[r2SCAN0] CaGa4O7 (C2/c), Pb substituting for Ga (site 2 of 2), 1 in 8 (remark: doubtful): calculated largest energy gap near the Fermi level = 2.002 eV
[DFT-HSE06] chalcopyrite MgSiAs2 (I-42d), Sb_Si, 1 in every 16 substituted: calculated largest energy gap near the Fermi level = 1.521 eV, calculated energy separation between the highest filled and lowest empty states = 0.000 eV [experiment: undoped MgSiAs2 (I-42d): optical gap 1.83 eV (at an unstated temperature)]
[DFT-HSE06] Sr4Bi2O (P21/m), neutral V_Sr (site 2 of 3), supercell of 28 atoms: calculated largest energy gap near the Fermi level = 0.809 eV, calculated energy separation between the highest filled and lowest empty states = 0.809 eV
[DFT-HSE06] ordered Cd0.8Zn0.2Se0.2Te0.8 (Cm), Al_Cd (site 3 of 4), 12.5% Al substitution: calculated largest energy gap near the Fermi level = 1.425 eV, calculated energy separation between the highest filled and lowest empty states = 0.000 eV
[DFT-HSE06] Mg2Zn4S5N (Cm), middle pair: calculated largest energy gap near the Fermi level = 3.137 eV, calculated energy separation between the highest filled and lowest empty states = 0.000 eV
[RS-DDH] CsH2N (P1): calculated largest energy gap near the Fermi level = 4.740 eV, calculated energy separation between the highest filled and lowest empty states = 4.740 eV
[DFT-HSE06] Y3Sc2AlN6 (Cm), P_N (next to 2 Al and 4 Y), 8.33% P substitution: calculated largest energy gap near the Fermi level = 1.209 eV, calculated energy separation between the highest filled and lowest empty states = 1.209 eV
[r2SCANh] CsAlF4 (P-62m), Zn_Al, 1 in every 6 substituted: calculated largest energy gap near the Fermi level = 7.541 eV, calculated energy separation between the highest filled and lowest empty states = 1.220 eV, net magnetic moment of the simulation cell (spin only) = 1 μ_B, largest on-site spin moment = 0.283 μ_B
[HISS] MgVO3 (Cmcm), Nb_V, 1 in every 8 substituted (remark: doubtful): calculated largest energy gap near the Fermi level = 2.663 eV
[B3PW91] AuSnAs (P1) (remark: doubtful): calculated largest energy gap near the Fermi level = 0.825 eV, calculated energy separation between the highest filled and lowest empty states = 0.825 eV
[AM05] RbTlS (R3m), neutral Tl_Rb, supercell of 36 atoms: calculated largest energy gap near the Fermi level = 1.537 eV, calculated energy separation between the highest filled and lowest empty states = 1.537 eV
[DD-RSH-CAM] K3MnH5 (I4/mcm) (remark: not the ground state): calculated largest energy gap near the Fermi level = 5.509 eV, calculated energy separation between the highest filled and lowest empty states = 5.509 eV, largest on-site spin moment = 3.960 μ_B
[HISS] OsCl4 (Cmmm): calculated largest energy gap near the Fermi level = 2.832 eV, calculated energy separation between the highest filled and lowest empty states = 2.832 eV, largest on-site spin moment = 1.352 μ_B
[DFT-r2SCAN] wolframite-type MgMoO4, Bi_Mo, 1 in every 4 substituted: calculated largest energy gap near the Fermi level = 2.388 eV, calculated energy separation between the highest filled and lowest empty states = 0.000 eV [experiment: MgMoO4 (C2/m): optical gap 4.97 eV (the energy at which the edge's Urbach tails converge, from 100 to 500 K, by optical absorption, on a single crystal)]
[DFT-HSE06] galena (PbS) (Fm-3m), Se substituting for S, 6.25% Se: calculated largest energy gap near the Fermi level = 0.858 eV, calculated energy separation between the highest filled and lowest empty states = 0.858 eV [experiment: undoped PbS (Fm-3m): band gap 0.4 eV (bulk)]
[DFT-HSE06] clinopyroxene MgGeO3, B_Ge, 1 in every 8 substituted: calculated largest energy gap near the Fermi level = 2.462 eV, calculated energy separation between the highest filled and lowest empty states = 2.462 eV, net magnetic moment of the simulation cell (spin only) = 1 μ_B, largest on-site spin moment = 0.685 μ_B [experiment: undoped MgGeO3 (Pbca): optical gap 5.68 eV (polycrystal, 295 K, diffuse reflectance)]
[r2SCAN+rVV10] Ge2As2Te5 (P-3m1): calculated largest energy gap near the Fermi level = 0.311 eV, calculated energy separation between the highest filled and lowest empty states = 0.311 eV
[DFT-HSE06] Ba2ScAuO6 (Fm-3m): calculated largest energy gap near the Fermi level = 3.097 eV, calculated energy separation between the highest filled and lowest empty states = 3.097 eV
[DFT-HSE06] rhombohedral Ba2BiTaO6, Ru_Ta, 1 in every 4 substituted: calculated largest energy gap near the Fermi level = 1.693 eV, calculated energy separation between the highest filled and lowest empty states = 1.693 eV, net magnetic moment of the simulation cell (spin only) = 3 μ_B, largest on-site spin moment = 1.915 μ_B [experiment: Ba2BiTaO6 (R-3): band gap 3.2 eV (film, 40 nm, optical absorption)]
[DFT (LDA)] FrScSe2 (P63/mmc), Cs substituting for Fr, 1 in 8: calculated largest energy gap near the Fermi level = 1.188 eV, calculated energy separation between the highest filled and lowest empty states = 1.188 eV
[DFT-HSE06] double perovskite Sr2AlTaO6 (Fm-3m), Lu substituting for Sr, 1 in 8: calculated largest energy gap near the Fermi level = 5.061 eV, calculated energy separation between the highest filled and lowest empty states = 0.000 eV
[HISS] ZnAg5Nb2S8 (C222), dopants far apart: calculated largest energy gap near the Fermi level = 1.355 eV, calculated energy separation between the highest filled and lowest empty states = 0.670 eV, net magnetic moment of the simulation cell (spin only) = 2 μ_B, largest on-site spin moment = 0.333 μ_B
[HSE06+D3(BJ)] ordered Bi2S0.5Te2.5 (P1), Sn_Bi (site 4 of 4), 1 in every 12 substituted: calculated largest energy gap near the Fermi level = 0.307 eV, calculated energy separation between the highest filled and lowest empty states = 0.000 eV
[DFT-HSE06] YSbS3 (P21/m), Pb_Sb, 1 in every 6 substituted: calculated largest energy gap near the Fermi level = 1.422 eV, calculated energy separation between the highest filled and lowest empty states = 0.000 eV
[DFT-HSE06] Pb3Hf2TiO9 (P3m1): calculated largest energy gap near the Fermi level = 3.965 eV, calculated energy separation between the highest filled and lowest empty states = 3.965 eV
[SCAN0] B5N3P2 (Imm2): calculated largest energy gap near the Fermi level = 1.807 eV, calculated energy separation between the highest filled and lowest empty states = 1.807 eV
[DD-RSH-CAM] ordered Hf0.75Ti0.25O2 (P-43m), neutral Hf_i, supercell of 24 atoms: calculated largest energy gap near the Fermi level = 3.771 eV, calculated energy separation between the highest filled and lowest empty states = 1.423 eV
[DFT-HSE06] Li2VF6 (P42/mnm), Zn_Li, 1 in every 8 substituted (remark: doubtful): calculated largest energy gap near the Fermi level = 1.189 eV
[r2SCAN50] YWN3 (R3c), P substituting for N, 1 in 24: calculated largest energy gap near the Fermi level = 4.380 eV, calculated energy separation between the highest filled and lowest empty states = 4.380 eV
[DFT (LDA)] Cs2LaBiSe4 (P2/m): calculated largest energy gap near the Fermi level = 1.600 eV, calculated energy separation between the highest filled and lowest empty states = 1.600 eV
[r2SCAN+D3(BJ)] NaAgIn2Te4 (I-4): calculated largest energy gap near the Fermi level = 1.100 eV, calculated energy separation between the highest filled and lowest empty states = 1.100 eV
[DD-PBE0] NaAlPb2O6 (R3): calculated largest energy gap near the Fermi level = 1.762 eV, calculated energy separation between the highest filled and lowest empty states = 1.762 eV